DFT results

formula  space group  system  theory  remark  result  measured
Ba2Mg2P3  C2/m  electrons in the conduction band  r2SCAN + SOC  The undoped crystal's own electrons and holes change the coefficient by 10 μV/K or more up to 10¹⁸ per cm³ at 600 K and up to 10¹⁹ at 900 K, and the second set's often at heavier doping and lower temperature too. Those values hang on the gap, and on giving electrons and holes the same relaxation time. r2SCAN usually makes a gap too narrow. HSE06 gives these bands a gap of 0.94 eV  Seebeck coefficient S at T = 900 K and doping concentration 1e+18 cm⁻³ -169 μV/K; Seebeck coefficient S at T = 900 K and doping concentration 1e+19 cm⁻³ -335 μV/K; Seebeck coefficient S at T = 900 K and doping concentration 1e+20 cm⁻³ -237 μV/K; Seebeck coefficient S at T = 900 K and doping concentration 1e+21 cm⁻³ -68 μV/K  -
Ca2CuO3  Immm  -  vdW-DF3-opt2  -  a-axis lattice constant 3.234 Å; unit-cell parameter b 3.795 Å; c-axis lattice parameter 12.089 Å  a = 3.259, b = 3.779, c = 12.239 Å (diffraction, on the paper's own axes)